{"formula": "BeLi2Br4", "sg": "I-42m", "xc": "r²SCAN+rVV10", "electron density of states mass [m_e]": 0.38, "effective density of conduction states at 300 K [per cm³]": 6e+18, "distance to the next conduction band [eV]": 0.28, "hole mass [m_e]": 4.1, "hole density of states mass [m_e]": 9.5, "effective density of valence states at 300 K [per cm³]": 7.4e+20}
{"formula": "FePd5P", "sg": "P4/mmm", "xc": "r²SCAN", "mean Bader charge (Fe) [e]": 0.85, "mean Bader charge (Pd) [e]": -0.18, "mean Bader charge (P) [e]": 0.06}
{"formula": "Ir2ZrHfAs2", "sg": "Pm", "xc": "r²SCAN shifted to the HSE06 gap", "refractive index at long wavelengths": 4.03, "electronic permittivity": 16.2, "refractive index at 589 nm": 4.31, "birefringence at long wavelengths": 0.001, "birefringence at 589 nm": 0.027, "onset of direct absorption at 1 per μm [eV]": 0.65}
{"formula": "AlGaFe", "sg": "Pmmm", "xc": "r²SCAN + SOC", "magnetic anisotropy constant [MJ/m³]": 0.013, "magnetic anisotropy energy [meV per magnetic atom]": 0.0038}
{"formula": "AuAg5Se4", "sg": "C2/m", "xc": "r²SCAN", "nearest neighbours (Au–Se) [Å]": 2.56, "nearest neighbours (Ag–Se) [Å]": 2.64}
{"formula": "zinc-blende aluminium arsenide", "sg": "F-43m", "case": "-3% biaxial strain parallel to (001)", "xc": "PET-OMat-S (machine-learned potential)", "volume [Å³ per atom]": 22.8, "measured": "unstrained AlAs (F-43m): volume = 22.67 Å³/atom (diffraction)"}
{"formula": "TlCaO6I", "sg": "P312", "case": "lattice fixed to that of BaTlO6I", "xc": "PBEsol", "remark": "doubtful: two programs disagree under PBEsol", "lowest optical phonon at the zone centre (negative if imaginary) [cm⁻¹]": -51.81}
{"formula": "In6Mn6Sc", "sg": "Immm", "xc": "r²SCAN", "mean Bader charge (Sc) [e]": 1.46, "mean Bader charge (Mn) [e]": 0.20, "mean Bader charge (In) [e]": -0.44}
{"formula": "TlO3Cl", "sg": "R3m", "xc": "PBEsol", "lowest optical phonon at the zone centre (negative if imaginary) [cm⁻¹]": 56.55}
{"formula": "Sn3Pt2", "sg": "P63/mmc", "xc": "PBEsol + SOC", "root mean square Fermi speed [×10⁶ m/s]": 0.81, "coupling weighted logarithmic mean phonon energy [meV]": 8.5, "coupling weighted root mean square phonon energy [meV]": 11, "lambda times mean square phonon energy [meV²]": 50, "phonon energy below which half of lambda lies [meV]": 8.3, "highest phonon energy [meV]": 23}
{"formula": "Ti2NiAg2S6", "sg": "P-31m", "xc": "r²SCAN", "shear modulus [GPa]": 18.7, "Young's modulus [GPa]": 51.6, "Poisson ratio": 0.38, "density [g/cm³]": 4.61, "hydrostatic bulk modulus [GPa]": 68.3, "universal anisotropy index": 4.6}
{"formula": "RhCrBr6", "sg": "C2", "xc": "HSE06", "sizes of the largest moments within atomic spheres (Cr) [μB]": 2.91}
{"formula": "CaMoNiP2", "sg": "I-4m2", "xc": "r²SCAN", "volume [Å³ per atom]": 17.2}
{"formula": "In3AuAg3O8", "sg": "P-1", "xc": "r²SCAN", "mean Bader basin volume (Ag) [Å³]": 24.3, "mean Bader basin volume (Au) [Å³]": 14.4, "mean Bader basin volume (In) [Å³]": 11.9, "mean Bader basin volume (O) [Å³]": 13.7}
{"formula": "InMg2Sc3", "sg": "P-3m1", "xc": "r²SCAN", "plasma frequency [eV]": 2.88, "rms Fermi velocity [×10⁵ m/s]": 3.05, "resistivity times mean free path [×10⁻¹⁶ Ω m²]": 20.2, "lowest plasma frequency [eV]": 2.81, "highest plasma frequency [eV]": 2.92, "resistivity times mean free path along best axis [×10⁻¹⁶ Ω m²]": 19.5}
{"formula": "RuPtSrO6", "sg": "P312", "case": "for T = 300 K", "xc": "r²SCAN", "frequency below which heat is carried in 100 nm grains (50%) [cm-1]": 69, "frequency below which heat is carried in 100 nm grains (90%) [cm-1]": 160}
{"formula": "V12Pt3Ga", "sg": "Pmmm", "xc": "r²SCAN", "states at Fermi level with spin-orbit coupling [per eV per atom]": 0.95}
{"formula": "K2ZnP2O7 (dipotassium zinc diphosphate)", "sg": "P42/mnm", "xc": "HSE06", "computed least direct gap [eV]": 6.26, "computed band gap with spin-orbit coupling [eV]": 6.26}
{"formula": "MgSb2Te4", "sg": "R-3m", "xc": "r²SCAN+rVV10", "density [g/cm³]": 5.90, "energy above competing phases [meV/atom]": 18, "cohesive energy [eV/atom]": 2.84}
{"formula": "GaInZnTe3S", "sg": "P1", "xc": "r²SCAN and r²SCAN+rVV10", "remark": "signs depend on the cell's orientation", "ions' part of the Pockels coefficient (r52) [pm/V]": -0.75, "ions' part of the Pockels coefficient (r41) [pm/V]": -0.79, "ions' part of the Pockels coefficient (r63) [pm/V]": -0.35, "ions' part of the Pockels coefficient (r22) [pm/V]": -0.47, "ions' part of the Pockels coefficient (r53) [pm/V]": -0.59, "ions' part of the Pockels coefficient (r21) [pm/V]": 0.19}
{"formula": "C12H24Ca2CoN6O24", "sg": "P-1", "xc": "r²SCAN+U+rVV10", "electrons per atom (filled shells, Co 3d)": 7.2, "band centre from the valence band top (filled shells, Co 3d) [eV]": -2.18, "electrons per atom (filled shells, C 2p)": 2.1, "band centre from the valence band top (filled shells, C 2p) [eV]": -5.78, "electrons per atom (filled shells, O 2p)": 4.8, "band centre from the valence band top (filled shells, O 2p) [eV]": -4.06}
{"formula": "Zn2(AsO4)(OH)", "sg": "P-1", "xc": "r²SCAN", "distance to the next valence band [eV]": 0.11}
{"formula": "NbFeTe2", "sg": "P21/c", "xc": "r²SCAN+rVV10", "net magnetic moment [μB per atom]": 0.50}
{"formula": "L10 iron platinum", "case": "at a pressure of 12 GPa", "xc": "MACE-MPA-0 (machine-learned potential)", "lowest optical phonon at the zone centre (negative if imaginary) [cm⁻¹]": 180.6}